DFT results

Task: estimate the r²SCAN result for Al5Bi2LaS12 (space group I4_1/acd).
Answer: total magnetic moment per atom 0.0 μB/atom

Task: estimate the r2SCAN+rVV10 result for HfIn2GeTe6 (space group P2_1/m).
Answer: total magnetic moment per atom 0.0 μB/atom

Q: What does r2SCAN+U+rVV10 give for MnAgBaCl6 (space group P-31c)?
A: The total magnetic moment per atom is 0.4 μB/atom.

Q: What does r²SCAN give for Sr2MgP2O8 (space group P2_1/c)?
A: The total magnetic moment per atom is 0.0 μB/atom.

Task: estimate the r²SCAN result for InCoSc2 (space group P4/mmm) (remark: the magnetic order is undecided).
Answer: total magnetic moment per atom 0.3 μB/atom

Task: estimate the r²SCAN result for K3BP2 (space group C2/c).
Answer: total magnetic moment per atom 0.0 μB/atom

Task: estimate the r²SCAN result for Zn2Ni4VTiSb4 (space group P-42m).
Answer: total magnetic moment per atom 0.0 μB/atom

Task: estimate the r2SCAN+rVV10 result for Ga2AuNiTe4 (space group I-4).
Answer: total magnetic moment per atom 0.0 μB/atom

Q: What does r²SCAN give for GaMn5V6 (space group Immm)?
A: The total magnetic moment per atom is 0.0 μB/atom.

Task: estimate the r2SCAN+U result for FeInF6 (space group P-31c).
Answer: total magnetic moment per atom 0.0 μB/atom

Q: What does r2SCAN+U give for VGaF3 (space group Pm-3m)?
A: The total magnetic moment per atom is 0.0 μB/atom.

Q: What does r2SCAN+U give for TaFeMn2O6 (space group R3)?
A: The total magnetic moment per atom is 0.0 μB/atom.

Task: estimate the GGA-PBEsol result for Co2SrBa3O9 (space group P-3m1).
Answer: total magnetic moment per atom 0.3 μB/atom

Task: estimate the HSE result for SnTi2ZrBa4O12 (space group R-3m).
Answer: total magnetic moment per atom 0.0 μB/atom

Task: estimate the r²SCAN result for GaZnBa2AsO3 (space group P2_1/c).
Answer: total magnetic moment per atom 0.0 μB/atom

Q: What does r2SCAN+D4 give for Nb3Te2Br4 (space group P-1)?
A: The total magnetic moment per atom is 0.0 μB/atom.

Task: estimate the r²SCAN result for GdFe4Al8 (space group I4/mmm).
Answer: total magnetic moment per atom 0.0 μB/atom

Q: What does r²SCAN give for PdCo2Te4 (space group Fd-3m)?
A: The total magnetic moment per atom is 0.0 μB/atom.

Q: What does r2SCAN+rVV10 give for Rb2NpCl6 (space group Fm-3m)?
A: The total magnetic moment per atom is 0.3 μB/atom.

Q: What does r2SCAN+rVV10 give for C12H14N2NiO8 (space group P-1)?
A: The total magnetic moment per atom is 0.1 μB/atom.

Task: estimate the r²SCAN result for CdSn3O7 (space group P-1).
Answer: total magnetic moment per atom 0.0 μB/atom

Task: estimate the r²SCAN result for CrMn3Mg2S8 (space group C2/m).
Answer: total magnetic moment per atom 0.1 μB/atom

Task: estimate the r²SCAN result for ReBa3N4H (space group I4/mcm).
Answer: total magnetic moment per atom 0.0 μB/atom

Q: What does r²SCAN give for Sn4Fe3V3 (space group P4/mmm)?
A: The total magnetic moment per atom is 0.7 μB/atom.

Q: What does HSE give for M-type TaGdO4 (space group C2/c)?
A: The total magnetic moment per atom is 1.2 μB/atom.
In the lab, it shows a saturation moment per atom of 1.147 μB (powder, saturating magnetisation at 2 K and 9 T).

Task: estimate the HSE result for MgCd2O3 (space group Cmcm).
Answer: total magnetic moment per atom 0.0 μB/atom

Task: estimate the r²SCAN result for YIrO4 (space group P21/c).
Answer: total magnetic moment per atom 0.0 μB/atom

Q: What does r2SCAN+rVV10 give for VZnO3F (space group Pca2_1)?
A: The total magnetic moment per atom is 0.0 μB/atom.

Q: What does r2SCAN+rVV10 give for C30H32N6NiO4P2S4 (space group P-1)?
A: The total magnetic moment per atom is 0.0 μB/atom.

Task: estimate the r²SCAN result for IrCrV4 (space group Cmmm).
Answer: total magnetic moment per atom 0.0 μB/atom

Q: What does r²SCAN give for K3AcOs2O9 (space group P-3m1)?
A: The total magnetic moment per atom is 0.0 μB/atom.

Task: estimate the r²SCAN result for Cd4Au4K5 (space group I4/m).
Answer: total magnetic moment per atom 0.0 μB/atom